First-principles data

crystal  space group  experimental value  method  remark  formation energy [eV/atom]
γ-TiAl  P4/mmm  formation enthalpy = -72.7 kJ/mol  DFT (LDA)  -  -0.43
CaDy₁₄SnS₂₄  R3  -  DFT-r2SCAN  -  -2.22
Ag₄Te₃SeS₂  Cm  -  PET-OMat-S (machine-learned potential)  -  -0.01
Zn₂Au₂O₃  P1̄  -  DFT-r2SCAN  -  -0.84
Pd₁₂AuSn₃  P4/mmm  -  vdW-DF-cx  doubtful: it includes the strain energy of another functional's geometry  -0.37
Ba₂Ga₂Se₅  Pbca  -  r²SCAN+rVV10  -  -1.53
CdHgSeTe  P4/nmm  -  DFT (LDA)  doubtful: it includes the strain energy of another functional's geometry  -0.22
dimercury difluoride  I4/mmm  formation enthalpy = -242 kJ/mol, or -1.25 eV/atom  optB86b-vdW  -  -1.25
Nb₄Co₂N  Fd3̄m  -  DFT-r2SCAN  -  -0.53
Nb₃SIBr₃Cl₃  P3m1  -  r²SCAN+rVV10  -  -1.34
Nb₁₂Au₃Al  Pmmm  -  DFT-r2SCAN  -  -0.16
BaSr₂Ca₆  P6̄m2  -  DFT-r2SCAN  -  0.05